DFT results

monoclinic Sn2CuPd (P21/m, monoclinic) | r2SCAN | spectral width of the hyperbolic regime 0.00 eV | interband ε2 averaged over 800–2500 nm 59
Ni3B (P21/m) | r2SCAN | Ni 3d contribution to N(EF) in states per eV per Ni atom 0.61 | B 2p contribution to N(EF) in states per eV per B atom 0.17
orthorhombic Ga9Pt2Ho3 (Immm, orthorhombic) | r2SCAN (remark: metallic, and in good metals electrons carry most of the heat) | B/G ratio 1.69 | longitudinal wave speed cL 4.27 km/s | shear wave velocity 2.46 km/s | average acoustic velocity 2.73 km/s | ΘD 310 K | κL,min 0.74 W/(m K)
orthorhombic PuMnBa2Se5 (Cmc21, orthorhombic) | r2SCAN+rVV10 | principal component of the electric field gradient at the manganese site 4.14 ×10²¹ V/m² | quadrupole asymmetry parameter for manganese 0.48 | magnitude of the Mn quadrupole coupling constant 33.0 MHz | position of the highest-frequency peak in the manganese NQR spectrum 9.51 MHz
RbK2Gd(AsO4)2 (P-3m1) | r2SCAN | magnetic moment 0.50 μ_B/atom
rhombohedral ZrPbO3 (R-3, rhombohedral) | mBEEF | V/N 18.2 Å3/atom [measured: ZrPbO3 (Pbam): volume 14.25 Å³/atom (300 K, diffraction)]
monoclinic PbCu2Te2O6Cl2 (P21, monoclinic) | r2SCAN | B/G ratio 2.03 | longitudinal wave speed cL 3.69 km/s | shear wave velocity 2.01 km/s | average acoustic velocity 2.24 km/s | ΘD 260 K | κL,min 0.65 W/(m K)
orthorhombic AlIn2Sb3 (Pmmn, orthorhombic) | SOGGA | V/N 25.0 Å3/atom
trigonal RhBa2(11-20) (P-3m1, trigonal), film 6.6 angstroms in thickness | PBEsol | surface energy 0.43 J m⁻²
Ia-3d Y3Al5O12(110) on Fm-3m Cs2GeF6(110) | r2SCAN+rVV10 | shortest interfacial contact distance 1.85 angstrom
monoclinic InCe2Na3S6 (C2/m, monoclinic) | r2SCAN | magnetic moment 0.00 μ_B/atom
β-USi2, biaxially strained by +3% in the (10-10) plane | WC | magnetic moment 0.53 μ_B/atom
tetragonal Ti2Sr2As2OF2 (I4/mmm, tetragonal) | r2SCAN | occupation n_3d per Ti atom 2.6 | normalized first moment of the occupied Ti 3d projected density of states about the VBM -2.49 eV | occupation n_4s per As atom 1.7 | normalized first moment of the occupied As 4s projected density of states about the VBM -10.59 eV | occupation n_4p per As atom 4.3 | normalized first moment of the occupied As 4p projected density of states about the VBM -2.40 eV
YCo2CmO6 (Pmc21) | r2SCAN+U shifted to the HSE06 gap | computed blueshift of the absorption onset from the bandgap 0.27 eV | photon energy hν at the 10 per micron onset of direct absorption 3.41 eV | 589 nm absorption coefficient due to k-conserving transitions 0.00 per μm | maximum theoretical PV efficiency for a 0.5-micrometer-thick absorber (direct absorption only) 6.1 %
triclinic HfPdBi2Se6 (P1, triclinic) | r2SCAN+rVV10 | V/N 26.7 Å3/atom
tetragonal InAu4Zr5 (P4/mmm, tetragonal) | r2SCAN | magnetic moment 0.00 μ_B/atom
tetragonal Al4PdNi15 (P4/mmm, tetragonal) | r2SCAN | shear modulus G 97 GPa | tensile modulus 251 GPa
monoclinic ScCdAgSe3 (Cm, monoclinic) | r2SCAN | lowest optical phonon frequency at Γ (imaginary shown as negative) 30.25 cm^-1
CeO2(110)/LiC(101) interface | r2SCAN+rVV10 with HSE06 band edges | valence band offset (CeO2 relative to LiC) -0.36 eV | conduction band offset (CeO2 relative to LiC) -1.52 eV
orthorhombic RhMg2(110) (Cmcm, orthorhombic), film 12.4 angstroms in thickness | PBEsol | surface energy 1.45 J m⁻²
trigonal TaPbSbO6 (P312, trigonal) | r2SCAN | calculated density 7.60 g cm⁻³ | energy relative to competing phases 50 meV per atom | cohesive energy (E_coh) 5.45 eV atom⁻¹
AuAlTe2 (Cc) | r2SCAN+rVV10 | shear modulus G 12.1 GPa | tensile modulus 30.2 GPa | Poisson's ratio 0.24 | calculated density 6.64 g cm⁻³ | incompressibility K 15.2 GPa | universal anisotropy index (5G_V/GR + KV/KR − 6) 2.4
Nb2Mo2Mn8InAlSn2 (P4/mmm), (110) surface | r2SCAN+rVV10 | surface energy 1.78 J m⁻²
trigonal Bi2SbSe3 (P-3m1, trigonal) | r2SCAN+rVV10 | ε2 at 3 eV excluding the intraband (Drude) term 33 | ε2 at 5 eV excluding the intraband (Drude) term 4.4
rhombohedral Al2Zn7Mg3 (R-3m, rhombohedral) | r2SCAN | computed band gap 0.00 eV
trigonal WMn2Sr3O9 (P-3m1, trigonal) | r2SCAN+U | C11 278 GPa | C12 99.9 GPa | C13 95.8 GPa | C33 290 GPa | C44 83.4 GPa | C14 7.6 GPa
monoclinic AgRhCa4 (C2/c, monoclinic) | r2SCAN | bulk modulus 30 GPa
triclinic VAg2RbBr6 (P1, triclinic) | r2SCAN+U+rVV10 | effective DOS Nv (T = 300 K) 5.6e+19 per cm³ | energy separation to the next valence band of the same spin 0.18 eV | ΔE to VB top of opposite spin 0.03 eV
NaCl(110) deposited on Cu3VSe4(110), fit 2 | r2SCAN+rVV10 | interfacial work of separation 0.622 J m⁻² | shortest interfacial contact distance 2.21 angstrom | interface dipole -0.394 eV
tetragonal RuNb5Ge2 (P-4m2, tetragonal) | r2SCAN+D3(BJ)-ATM | V/N 16.2 Å3/atom
tetragonal Rh2Ti2SbAs (P-4m2, tetragonal) | r2SCAN | V/N 17.9 Å3/atom
Sc2Pt4Ga3 (C2/m) | r2SCAN | computed energy gap including spin-orbit interaction 0.00 eV